| Compound | Symmetry | Case | expt. | Functional | Remark | Calculated band gap [eV] |
|---|---|---|---|---|---|---|
| MgBe | No. 51 | - | - | PBE | - | 0.00 |
| TlZnS2 | No. 164 | - | - | HSE06 | - | 1.50 |
| omega-phase Ti | - | under biaxial strain of -1% in the (0001) plane | unstrained Ti (P63/mmc): band gap 0 eV (a metal, no gap) | PBE | - | 0.00 |
| WIrGe2 | Fm-3m | - | - | PBE | - | 0.00 |
| TbZnSbTe | P3m1 | - | - | HSE06 | 4f levels left out | 0.77 |
| KRuO4F | No. 146 | - | - | GW (G₀W₀@HSE06) | - | 4.88 |
| HfRuPdSi2 | No. 119 | using the HfRuNiSi2 cell parameters | - | PBE | - | 0.00 |
| 4H-C | - | - | C (diamond, Fd-3m): band gap 5.47 eV | r2SCAN+D3 | - | 4.81 |
| Cs6TlPb8 | No. 148 | - | - | r2SCAN+rVV10 | - | 0.00 |
| TiCoSi | No. 189 | - | - | r²SCAN | - | 0.00 |
| orthorhombic perovskite CaZrO3 | - | - | - | HSE06 | - | 5.64 |
| MgF2 | No. 205 | - | MgF2 (P42/mnm): band gap 12.2 eV | HSE06 | - | 9.39 |
| Th3As4 | I-43d | - | band gap 0.39 eV (experimental value quoted from Schoenes et al.) | HSE06 | - | 0.59 |
| CdSiMoO6 | No. 149 | uniaxially strained by +3.6% along [1-100] | - | HSE06@PBE | - | 3.50 |
| CsNa(N3)2 | R-3m | - | - | r²SCAN | - | 4.11 |
| calcite CaCO3 | No. 167 | - | - | HSE06@PBE | - | 7.13 |
| AlBP2 | R3m | - | - | PBEsol | - | 0.35 |
| Ca2ZnN2 | No. 139 | - | band gap 1.6 eV (crystalline Ca2ZnN2, powder) | PBEsol+D3(BJ) | - | 0.57 |
| SrCd2Si2 | No. 139 | - | - | PBEsol | - | 0.00 |
| monoclinic Na2CO3 | - | - | - | HSE06@PBE | - | 5.67 |
| PaAl4 | Imma | - | - | BEEF-vdW | - | 0.00 |
| Be2BPN4 | I-4 | - | - | HSE06 | - | 5.10 |
| Ni3AgIn2 | P-6m2 | - | - | optB86b-vdW | - | 0.00 |
| ordered PbSe0.25Te0.75 | No. 166 | uniaxially strained by +1.5% along [11-20] | - | PBEsol | - | 0.57 |